First-principles data

NpCs2I2Br4 (space group I4/mmm, tetragonal) by r²SCAN+rVV10 => valence band effective density of states Nv at 300 K 2.2e+20 cm^-3, ΔE to next VB (same spin) 0.02 eV, energy offset to the valence-band maximum of the other spin channel 0.22 eV
TiZrBa2N4 (space group P4mm, tetragonal), temperature: 300 K by r²SCAN => 50% quantile of the κL-weighted phonon frequency distribution for a 100 nm grain size 86 cm⁻¹, 90% quantile of the κL-weighted phonon frequency distribution for a 100 nm grain size 417 cm⁻¹
C2/m TaTe2(20-1) on F-43m ZnS(100) by r²SCAN+rVV10 (remark: this method failed a lab check: work of separation) => ideal work of separation (W_sep) 0.323 J m⁻²
AuPdRhTi (space group Pmmm, orthorhombic) by r²SCAN => principal EFG component Vzz at the Ti site 0.95 ×10²¹ V/m², EFG asymmetry parameter η at the Ti site 0.36, magnitude of CQ(Ti) 5.65 MHz, maximum titanium nuclear quadrupole resonance (NQR) frequency 1.19 MHz, principal EFG component Vzz at the Rh site -7.71 ×10²¹ V/m², EFG asymmetry parameter η at the Rh site 0.07
PoO4Se (space group Ima2, orthorhombic) by HSE => computed direct band gap 4.39 eV, computed band gap in the presence of spin-orbit coupling 3.26 eV, computed smallest same-k valence-to-conduction gap with SOC 3.42 eV
Zn6SeTe5 (space group Cm, monoclinic), substitutional aluminum impurity at the zinc site (Al_{Zn}) (site 3 of 6), sublattice concentration 1/18 by r²SCAN+rVV10 (remark: doubtful) => substitution energy 1.21 eV
Au6CuSr2Si (space group R-3m, rhombohedral) by r²SCAN => magnitude of CQ(Cu) 18.6 MHz, maximum copper nuclear quadrupole resonance (NQR) frequency 9.32 MHz, principal EFG component Vzz at the Si site 2.35 ×10²¹ V/m², EFG asymmetry parameter η at the Si site 0.02
PrCd (space group Pm-3m) by r²SCAN (remark: metallic, and in good metals electrons carry most of the heat) => Pugh's ratio B/G 2.53, P-wave velocity VP 3.27 km/s, sound velocity vT (shear mode) 1.67 km/s, average elastic wave velocity vm 1.87 km/s, θD 181 K, minimum phonon thermal conductivity 0.39 W/(m·K)
rock-salt strontium telluride (space group Fm-3m, cubic) by r²SCAN+D3 => K0 37 GPa [observed: bulk modulus = 39.5 GPa (powder)]
Ge3ScGaTe6 (space group R3m, rhombohedral) by r²SCAN+rVV10 (remark: without LO-TO splitting) => highest phonon wavenumber at q = 0 (without LO–TO splitting) 251 cm⁻¹
SnO on In2Se3-tet by HSE06 with r²SCAN's spin-orbit shift => computed energy gap of In2Se3-tet 1.50 eV, computed energy gap of SnO 3.96 eV
ScNpMoO6 (space group P42nm) by r²SCAN+U => magnetic moment on the neptunium atom 1.42 μ_B, magnetic moment on the molybdenum atom 1.61 μ_B
ScAl3 (scandium trialuminide) (space group R-3m, rhombohedral), cell parameters taken from YAl3 by GGA-PBEsol => basal-plane resistivity due to electron-phonon scattering at 300 K 25.74 μΩ·cm, 300 K lattice-scattering resistivity along c 25.57 μΩ·cm, electron-phonon coupling parameter 0.331, conduction-electron mean free path at 300 K 8.145 nm
OsAuBr6 (space group C2/m, monoclinic), 189Os Mössbauer parameters by r²SCAN+rVV10 => Os IS (vs. 189Ir source) 1.00 mm/s
Pt2Pd8Sb (space group C2/m, monoclinic) by r²SCAN => Sb 5p orbital occupancy per atom 3.0, Sb 5p-band center vs. EF (occupied states) -4.92 eV
Rb3Bi3US8 (space group R-3m) by HSE => computed electronic band gap 2.22 eV
LaY2In6 (space group P6/mmm) by r²SCAN => elastic stiffness constant C11 96.9 GPa, elastic stiffness constant C12 50.5 GPa, elastic stiffness constant C13 47.2 GPa, elastic stiffness constant C33 74.8 GPa, elastic stiffness constant C44 51.0 GPa
rock-salt manganese(II) telluride by r²SCAN+rVV10 => MFP below which phonons contribute 50% of κ_lat at 300 K (r²SCAN, BTE) 10.6 nm, four-phonon contribution to the total scattering rate of heat-carrying phonons at 300 K (BTE, r2SCAN) 17.8 %
Co6Ti2B (space group Fm-3m, cubic) by RPA@PBEsol (remark: doubtful: it includes the strain energy of another functional's geometry) => enthalpy of formation -0.28 eV per atom
In2TiZr9 (space group Pmmm, orthorhombic) by PBEsol with the coupling to phonons => Sommerfeld coefficient 60.74 mJ/(mol K²)
Dy2B4C (space group Immm, orthorhombic) by r²SCAN => L* 70, redness (a*) 9, yellowness (b*) 3, metric chroma C*ab 9
PdSe2 (palladium diselenide) (space group Pbcn, orthorhombic) by r²SCAN => Pd 4d orbital occupancy per atom 9.0, Pd 4d-band center vs. EF (occupied states) -3.34 eV, Se 4p orbital occupancy per atom 4.2, Se 4p-band center vs. EF (occupied states) -4.21 eV
La2Be2O5 (lanthanum beryllate) (space group C2/c, monoclinic), holes in the valence band by r²SCAN+SOC => thermoelectric power (TEP) at 600 K with doping of 1e+18 per cubic centimetre 718 uV/K, thermoelectric power (TEP) at 600 K with doping of 1e+19 per cubic centimetre 520 uV/K, thermoelectric power (TEP) at 600 K with doping of 1e+20 per cubic centimetre 325 uV/K, thermoelectric power (TEP) at 600 K with doping of 1e+21 per cubic centimetre 149 uV/K
UNi2Ge2 (space group I4/mmm), (101) surface, ending in half a plane of U over Ni by r²SCAN => out-of-plane displacement of outer uranium atoms (positive away from the slab centre) -0.32 angstrom